Simulation summary

[DFT (LDA)] In6P4SbAs [Cm], +3% biaxial strain in the (010) plane, other dimensions held: calculated band-gap energy = 0.00 eV
[r2SCAN+SOC] GeHf5N8 [F-43m]: calculated band-gap energy = 1.18 eV
[DFT-HSE06] Ba2PdO4 [I4/mmm]: calculated band-gap energy = 0.00 eV
[DFT (LDA)] monoclinic AuPO2 [Pm]: calculated band-gap energy = 0.00 eV
[BLYP+U] rhombohedral potassium hexafluoroantimonate(V) [R-3]: calculated band-gap energy = 4.50 eV
[DFT-HSE06] rhombohedral Hg3ZnS3Te [R3m]: calculated band-gap energy = 0.69 eV
[DFT-PBEsol] Ag2SbGaSe4 [Fmm2] (remark: doubtful: it relaxed to a cell whose proportions differ from the given one's by over 8%): calculated band-gap energy = 0.00 eV
[DFT-r2SCAN] hexagonal Sc10RuAl3 [P63/mmc]: calculated band-gap energy = 0.00 eV
[DFT-r2SCAN] thenardite-type cadmium orthosilicate: calculated band-gap energy = 2.18 eV
[DFT-HSE06] Rb3MgCd2F9 [P-3m1]: calculated band-gap energy = 6.40 eV
[DFT-HSE06] CsCl-type PdCu, (111) in-plane biaxial strain of -0.5%: calculated band-gap energy = 0.00 eV; vs experiment: unstrained PdCu (Pm-3m): band gap = 0 eV (metallic, no gap)
[r2SCAN+SOC] tetragonal CoPdNi2N [P4/mmm]: calculated band-gap energy = 0.00 eV
[HSE06+D3] rhombohedral BaIn2O4 [R-3m], [1-100], [11-20] shear strain component = +1.8%: calculated band-gap energy = 2.39 eV; vs experiment: unstrained BaIn2O4 (monoclinic, P21/c): band gap = 2.8 eV (powder, diffuse reflectance)
[DFT-r2SCAN] orthorhombic RaCaSn [Pnma]: calculated band-gap energy = 0.54 eV
[DFT-HSE06] tetragonal Ca10Ge6F [I-42m]: calculated band-gap energy = 0.00 eV
[HISS] AgAlO2 [I-42d]: calculated band-gap energy = 3.21 eV; vs experiment: AgAlO2 (β, cristobalite type): band gap = 2.95 eV
[DFT-HSE06] HgUO2(TeO3)2 [C2/m]: calculated band-gap energy = 3.87 eV
[DFT-r2SCAN] Fr2TlF3 [Cmcm]: calculated band-gap energy = 3.07 eV
[DFT-HSE06] Zr2VRh [P4/mmm], on the lattice of Ta2VRh: calculated band-gap energy = 0.00 eV
[DFT (LDA)] orthorhombic NbVB4 [Pmma], superlattice, 2/2 stacking: calculated band-gap energy = 0.00 eV
[r2SCAN-L] orthorhombic Ga2AlAs3 [F222]: calculated band-gap energy = 0.00 eV
[DFT-HSE06] rhombohedral Sc6SbO12 [R-3]: calculated band-gap energy = 0.00 eV
[DFT-r2SCAN] hexagonal CaCuP [P-6m2]: calculated band-gap energy = 0.00 eV; vs experiment: CaCuP (hexagonal, planar Cu-P sheets, P63/mmc): band gap = 0.9 eV (film, optical transmission and reflection)
[rSCAN] rhombohedral NiSnTe2 [R-3m]: calculated band-gap energy = 0.00 eV